orthorhombic Ca6NiZn3 intermetallic (Immm)
functional: DFT (r2SCAN)
enthalpy of formation: -0.14 eV/atom

hexagonal BaYO(BO3) (P-6)
functional: DFT (r2SCAN)
enthalpy of formation: -3.29 eV/atom

rhombohedral Li3In2 intermetallic (R-3m)
functional: DFT-PBEsol
enthalpy of formation: -0.33 eV/atom
lab value: formation enthalpy -130.5 kJ/mol, or -0.2705 eV/atom (298 K, solution calorimetry in liquid tin)

tetragonal manganese oxide (Mn7O8) (I4/mmm)
functional: r2SCAN+U
enthalpy of formation: -1.97 eV/atom

Si2Cl3F (Cm)
functional: r2SCAN+rVV10
enthalpy of formation: -1.52 eV/atom

hexagonal strontium calcium silicide (SrCaSi) (P-62m)
functional: DFT (r2SCAN)
enthalpy of formation: -0.51 eV/atom

α-Fe2O3 (R-3c)
functional: DFT (r2SCAN)
enthalpy of formation: -1.69 eV/atom
lab value: formation enthalpy -823.5 kJ/mol (298 K, Kubaschewski thermochemical tables)

Al3BN4 (P-43m)
functional: DFT-PBE
enthalpy of formation: -1.13 eV/atom

rhombohedral CdPbSSe (R3m)
functional: DFT (r2SCAN)
remark: doubtful: it includes the strain energy of another functional's geometry
enthalpy of formation: -0.67 eV/atom

monoclinic bismuth selenide (Bi2Se3) (C2/m)
functional: r2SCAN+rVV10
enthalpy of formation: -0.42 eV/atom
lab value: Bi2Se3 (R-3m): formation enthalpy -145.5 kJ/mol (298.15 K, selected average of experimental determinations)

monoclinic TaI2F7 (C2/c)
functional: rev-vdW-DF2
enthalpy of formation: -2.24 eV/atom

cubic sodium lithium sulfide (Na7LiS4) (P-43m)
functional: PET-OMAD-S (machine-learned potential)
enthalpy of formation: -1.09 eV/atom

orthorhombic LiBi3O4I2 (Amm2)
functional: DFT (r2SCAN)
enthalpy of formation: -1.32 eV/atom

cubic Mn7O8(AsO4) (F-43m)
functional: r2SCAN+U
enthalpy of formation: -1.90 eV/atom

triclinic sodium iron oxide (Na5Fe3O8) (P-1)
functional: r2SCAN+U
enthalpy of formation: -1.64 eV/atom

hexagonal barium lead phosphide (BaPb2P2) (P6_3/mmc)
functional: r2SCAN+rVV10
enthalpy of formation: -0.58 eV/atom

cubic rubidium copper bromide (Rb3Cu4Br12) (Im-3m)
functional: r2SCAN+rVV10
enthalpy of formation: -0.85 eV/atom

orthorhombic Ba2Pd2Pb intermetallic (Fdd2)
functional: DFT (r2SCAN)
enthalpy of formation: -0.68 eV/atom

cubic lithium europium fluoride (LiEuF3) (Pm-3m)
functional: r2SCAN+rVV10
enthalpy of formation: -3.74 eV/atom

TiMoC (R3m)
functional: r2SCAN+SOC
remark: doubtful: it includes the strain energy of another functional's geometry
enthalpy of formation: -0.48 eV/atom

monoclinic Sn2(SO4)F2 (P2)
functional: r2SCAN+rVV10
enthalpy of formation: -1.76 eV/atom

monoclinic Pb2HgO2Br2 (C2/m)
functional: r2SCAN+rVV10
enthalpy of formation: -1.06 eV/atom

NiAl (P-6m2)
functional: DFT-PBE
enthalpy of formation: -0.47 eV/atom
lab value: NiAl (Pm-3m): formation enthalpy -121 kJ/mol

Bi2MgI2 (R-3m)
functional: DFT (r2SCAN)
enthalpy of formation: -0.70 eV/atom